Simulation summary

| crystal | space group | case | observed | method | computed band gap [eV] |
|---|---|---|---|---|---|
| ZrIr2Zn | Fm-3m | - | - | r²SCAN | 0.00 |
| Hf3ZrO8 | I-42m | +1% biaxial strain in the (001) plane | - | HSE06@PBE | 6.25 |
| ordered Hf0.5Ti0.5Pd3 | No. 123 | 2 + 2 superlattice | - | HSEsol | 0.00 |
| UCu2Si2 | No. 139 | - | band gap = 0 eV (a metal, no gap) | HSE06 | 0.00 |